- BaLa2ZnS5 [I4/mcm]: hybrid DFT (HSE06) calculated E_g^dir 2.33 eV, calculated band gap with SOC 2.33 eV
- Ca6AsN2I3 [C2/m]: hybrid DFT (HSE06) calculated E_g^dir 2.84 eV, calculated band gap with SOC 2.80 eV, calculated E_g^dir (with SOC) 2.80 eV
- BiMgZnO4 [Imma, No. 74]: hybrid DFT (HSE06) calculated E_g^dir 1.01 eV, calculated band gap with SOC 0.77 eV
- potassium chlorate phase II: hybrid DFT (HSE06) calculated E_g^dir 6.75 eV, calculated band gap with SOC 6.74 eV; vs measured: KClO3 (P21/m): band gap 8.0 eV (reflection and photoemission yield spectra)
- Li4(OH)3Br [P21/m, No. 11]: hybrid DFT (HSE06) calculated E_g^dir 6.19 eV
- Li3TlGa2O6 [Pc, No. 7]: hybrid DFT (HSE06) calculated E_g^dir 2.67 eV, calculated band gap with SOC 2.68 eV
- BaVS3 [Cc]: hybrid DFT (HSE06) calculated E_g^dir 2.10 eV
- orthorhombic CaGe2O5: r2SCANh calculated E_g^dir 4.79 eV, calculated band gap with SOC 4.79 eV, density 5.12 g/cm3, formation energy with respect to competing phases -10 meV per atom; vs measured: CaGe2O5 (phase not stated): density 4.86 g/cm³
- RbKLa2S4 [Pnma, No. 62]: hybrid DFT (HSE06) calculated E_g^dir 3.51 eV
- Ba5(BO3)3F [Pnma], on the r2SCAN structure: HSE06 with spin-orbit coupling calculated E_g^dir 5.68 eV; vs measured: optical gap 5.3 eV (orthorhombic, Sr5(BO3)3F type, single crystal, 300 K, optical absorption)
- Na3Dy2YTe6 [C2/m, No. 12]: hybrid DFT (HSE06) (remark: 4f levels left out) calculated E_g^dir 2.46 eV, calculated band gap with SOC 1.49 eV, calculated E_g^dir (with SOC) 2.33 eV
- Rb3Au3Cl8 [C2/c, No. 15]: hybrid DFT (HSE06) calculated E_g^dir 0.99 eV, calculated band gap with SOC 0.95 eV, calculated E_g^dir (with SOC) 0.95 eV